DFT results

Measurements on LiNbO3 (R3c) find a shear modulus of 66.2 GPa (trigonal, single crystal, 293 K, Hill average of single-crystal constants, adiabatic, resonance), a Young's modulus of 170 GPa, a Poisson's ratio of 0.25, a C11 of 203 GPa (trigonal, 298 K), a C12 of 53 GPa (single crystal) and a C13 of 75 GPa (single crystal). Within r2SCAN, ferroelectric LiNbO3 (R3c) is found to have a shear modulus of a randomly oriented polycrystal of 67.1 GPa, an E (polycrystalline average) of 169 GPa, an isotropic Poisson's ratio of 0.258, an elastic tensor component C11 of 206 GPa, an elastic tensor component C12 of 61.9 GPa and an elastic tensor component C13 of 68.7 GPa.

Experiment gives NbO2 (I41/a) a shear modulus of 97.7 GPa (tetragonal, 298 K, Hill average from single-crystal constants, ultrasonic pulse), a Poisson's ratio of 0.319 (tetragonal, 296 K, Hill average from single-crystal constants, ultrasonic pulse), a C11 of 433 GPa (low-temperature phase (distorted rutile), at low temperature), a C12 of 93 GPa (295 K, ultrasonic velocities) and a C13 of 171 GPa (low-temperature phase (distorted rutile), single crystal, low temperature). α-NbO2 was studied in revTPSS, where its shear modulus of a randomly oriented polycrystal equals 82.0 GPa, its E (polycrystalline average) equals 219 GPa, its isotropic Poisson's ratio equals 0.337, its elastic tensor component C11 equals 368 GPa, its elastic tensor component C12 equals 106 GPa and its elastic tensor component C13 equals 176 GPa.

Experimentally, TaV2 (Fd-3m) has a shear modulus of 47.8 GPa (10 K, resonant ultrasound spectroscopy) and a Poisson's ratio of 0.375 (300 K, resonant ultrasound spectroscopy). Experimentally, TaV2 (alloy, Im-3m) has a Young's modulus of 143.8 GPa (295 K, resonant ultrasound spectroscopy). C15 TaV2 (Fd-3m) was studied in vdW-DF-cx, where its shear modulus of a randomly oriented polycrystal equals 36.2 GPa, its E (polycrystalline average) equals 103 GPa, its isotropic Poisson's ratio equals 0.418, its elastic tensor component C11 equals 270 GPa, its elastic tensor component C12 equals 180 GPa and its elastic tensor component C13 equals 180 GPa.

As measured, HfV2 (Fd-3m) has a Poisson's ratio of 0.37 (300 K, ultrasonic), a C11 of 128 GPa (Laves C15, 200 K) and a C12 of 102 GPa (Laves C15, 200 K). C15 HfV2 was studied in HSEsol, where its shear modulus of a randomly oriented polycrystal equals 63.1 GPa, its E (polycrystalline average) equals 163 GPa, its isotropic Poisson's ratio equals 0.293, its elastic tensor component C11 equals 214 GPa, its elastic tensor component C12 equals 72.2 GPa and its elastic tensor component C13 equals 95.8 GPa.

As measured, MgSiO3 (R-3) has a shear modulus of 132 GPa (ilmenite, 298 K, Voigt-Reuss-Hill average), a Poisson's ratio of 0.24 (akimotoite), a C11 of 472 GPa (ilmenite structure, 298 K), a C12 of 168 GPa (ilmenite, single crystal) and a C13 of 70 GPa (ilmenite structure, 298 K). As measured, MgSiO3 (phase not stated) has a Young's modulus of 90 GPa (ceramic). akimotoite (MgSiO3) (R-3, no. 148) was studied in PBE0, where its shear modulus of a randomly oriented polycrystal equals 133 GPa, its E (polycrystalline average) equals 330 GPa, its isotropic Poisson's ratio equals 0.242, its elastic tensor component C11 equals 468 GPa, its elastic tensor component C12 equals 156 GPa and its elastic tensor component C13 equals 80.6 GPa.

Experimentally, MgB2 (P6/mmm) has a shear modulus of 115.6 GPa (polycrystal, 295 K, resonant ultrasound spectroscopy), a Young's modulus of 272.5 GPa (ceramic, resonant ultrasound spectroscopy) and a Poisson's ratio of 0.183 (ceramic, resonant ultrasound spectroscopy). Within PBE0, AlB2-type MgB2 is found to have a shear modulus of a randomly oriented polycrystal of 127 GPa, an E (polycrystalline average) of 299 GPa, an isotropic Poisson's ratio of 0.175, an elastic tensor component C11 of 436 GPa, an elastic tensor component C12 of 71.7 GPa and an elastic tensor component C13 of 23.6 GPa.

As measured, Mo3Si (Pm-3n) has a Young's modulus of 294.2 GPa (293 K) and a C11 of 505 GPa (single crystal, nanoindentation). A15 Mo3Si was studied in OFR2, where its shear modulus of a randomly oriented polycrystal equals 139 GPa, its E (polycrystalline average) equals 354 GPa, its isotropic Poisson's ratio equals 0.279, its elastic tensor component C11 equals 501 GPa, its elastic tensor component C12 equals 151 GPa and its elastic tensor component C13 equals 151 GPa.

Within r2SCAN+D3, KCN (Pmmn) is found to have a shear modulus of a randomly oriented polycrystal of 6.21 GPa, an E (polycrystalline average) of 16.8 GPa and an isotropic Poisson's ratio of 0.350.

Within PBE0, rock-salt CaSe (Fm-3m) is found to have a shear modulus of a randomly oriented polycrystal of 34.8 GPa, an E (polycrystalline average) of 85.0 GPa, an isotropic Poisson's ratio of 0.220, an elastic tensor component C11 of 111 GPa, an elastic tensor component C12 of 20.1 GPa and an elastic tensor component C13 of 20.1 GPa.

When MnAl2O4 (Fd-3m) is measured, the shear modulus is 88.7 GPa (single crystal, Brillouin scattering), the C11 is 271.3 GPa (single crystal, Brillouin scattering) and the C12 is 164.8 GPa (single crystal, Brillouin scattering). Within revTPSS, MnAl2O4 spinel (Fd-3m) is found to have a shear modulus of a randomly oriented polycrystal of 72.2 GPa, an E (polycrystalline average) of 192 GPa, an isotropic Poisson's ratio of 0.331, an elastic tensor component C11 of 261 GPa, an elastic tensor component C12 of 154 GPa and an elastic tensor component C13 of 154 GPa.

cubic Laves phase ZrCr2 was studied in r2SCAN+D3, where its shear modulus of a randomly oriented polycrystal equals 59.0 GPa, its E (polycrystalline average) equals 139 GPa and its isotropic Poisson's ratio equals 0.181.

cubanite (CuFe2S3) was studied in PBE0, where its shear modulus of a randomly oriented polycrystal equals 23.5 GPa, its E (polycrystalline average) equals 62.9 GPa, its isotropic Poisson's ratio equals 0.338, its elastic tensor component C11 equals 97.2 GPa, its elastic tensor component C12 equals 41.6 GPa and its elastic tensor component C13 equals 44.8 GPa.

Measurements on ZrSiO4 (I41/amd) find a shear modulus of 109 GPa (zircon, single crystal, 298 K, isotropic average, nonmetamict), a Young's modulus of 172 GPa (zircon, approximate), a Poisson's ratio of 0.25 (zircon, 298 K), a C11 of 423.7 GPa (ultrasonic pulse superposition and phase comparison), a C12 of 69.7 GPa (zircon, single crystal, 298 K, nonmetamict) and a C13 of 149 GPa (zircon). zircon-type ZrSiO4 was studied in vdW-DF3-opt2, where its shear modulus of a randomly oriented polycrystal equals 102 GPa, its E (polycrystalline average) equals 264 GPa, its isotropic Poisson's ratio equals 0.298, its elastic tensor component C11 equals 405 GPa, its elastic tensor component C12 equals 65.3 GPa and its elastic tensor component C13 equals 146 GPa.

In the lab, CsF (Fm-3m) shows a shear modulus of 9.61 GPa (NaCl structure, polycrystal, 298 K, Voigt-Reuss-Hill average of single-crystal constants, from single-crystal elastic constants), a Young's modulus of 25.41 GPa (NaCl structure, polycrystal, 298 K, Voigt-Reuss-Hill average of single-crystal constants, from single-crystal elastic constants), a Poisson's ratio of 0.318 (Voigt-Reuss-Hill average of Haussühl's measured elastic constants), a C11 of 44.06 GPa (NaCl structure, single crystal, 298 K, adiabatic, ultrasonic) and a C12 of 15.4 GPa (rocksalt). NaCl-type CsF was studied in vdW-DF3-opt2, where its shear modulus of a randomly oriented polycrystal equals 11.0 GPa, its E (polycrystalline average) equals 29.0 GPa, its isotropic Poisson's ratio equals 0.320, its elastic tensor component C11 equals 55.0 GPa, its elastic tensor component C12 equals 12.8 GPa and its elastic tensor component C13 equals 12.8 GPa.

Experiment gives ErPdSb (F-43m) a Young's modulus of 123 GPa (half-Heusler, polycrystal, PEM). Within rVV10, MgAgAs-type ErPdSb is found to have a shear modulus of a randomly oriented polycrystal of 40.7 GPa, an E (polycrystalline average) of 106 GPa, an isotropic Poisson's ratio of 0.301, an elastic tensor component C11 of 135 GPa, an elastic tensor component C12 of 65.4 GPa and an elastic tensor component C13 of 65.4 GPa.

In the lab, BaMgF4 (Cmc21) shows a shear modulus of 33.18 GPa (orthorhombic, 293 K, Hill average of single-crystal constants, ultrasonic pulse) and a Poisson's ratio of 0.269 (orthorhombic, 293 K, Hill average of measured single-crystal constants, ultrasonic pulse). Within PBE0, BaMgF4 (Cmc21, no. 36) is found to have a shear modulus of a randomly oriented polycrystal of 31.6 GPa, an E (polycrystalline average) of 80.7 GPa, an isotropic Poisson's ratio of 0.279, an elastic tensor component C11 of 135 GPa, an elastic tensor component C12 of 35.1 GPa and an elastic tensor component C13 of 66.4 GPa.

Ba4Ru3O10 (Cmce, no. 64) was studied in B3LYP, where its shear modulus of a randomly oriented polycrystal equals 43.9 GPa, its E (polycrystalline average) equals 115 GPa, its isotropic Poisson's ratio equals 0.307, its elastic tensor component C11 equals 173 GPa, its elastic tensor component C12 equals 72.1 GPa and its elastic tensor component C13 equals 60.0 GPa.

Measurements on Be (P63/mmc) find a shear modulus of 147 GPa (isotropic), a Young's modulus of 287 GPa (hcp), a Poisson's ratio of 0.08 (I-70-A optical grade), a C11 of 288.8 GPa (hcp, single crystal, 298 K, adiabatic), a C12 of 27.7 GPa (hexagonal) and a C13 of 14 GPa (hcp, single crystal, 298 K). Be (P63/mmc) was studied in r2SCAN0, where its shear modulus of a randomly oriented polycrystal equals 167 GPa, its E (polycrystalline average) equals 347 GPa, its isotropic Poisson's ratio equals 0.0383, its elastic tensor component C11 equals 318 GPa, its elastic tensor component C12 equals 40.8 GPa and its elastic tensor component C13 equals -1.4 GPa.

In the lab, Sc (P63/mmc) shows a shear modulus of 29.1 GPa (CRC handbook value), a Young's modulus of 74.4 GPa (CRC handbook value), a Poisson's ratio of 0.279 (hcp, α, 298 K), a C11 of 98.6 GPa (single crystal, 300 K), a C12 of 45.7 GPa (α, hexagonal close-packed, single crystal, 293 K, adiabatic) and a C13 of 29.4 GPa (hcp, single crystal, 298 K). Within optB86b-vdW, hcp Sc is found to have a shear modulus of a randomly oriented polycrystal of 33.6 GPa, an E (polycrystalline average) of 84.3 GPa, an isotropic Poisson's ratio of 0.254, an elastic tensor component C11 of 105 GPa, an elastic tensor component C12 of 39.1 GPa and an elastic tensor component C13 of 29.8 GPa.

In the lab, CaMgSiO4 (Pnma) shows a shear modulus of 55.2 GPa (monticellite (olivine), single crystal, 298 K, isotropic average). Within PBEsol, monticellite (CaMgSiO4) is found to have a shear modulus of a randomly oriented polycrystal of 56.1 GPa, an E (polycrystalline average) of 143 GPa, an isotropic Poisson's ratio of 0.276, an elastic tensor component C11 of 150 GPa, an elastic tensor component C12 of 76.7 GPa and an elastic tensor component C13 of 60.5 GPa.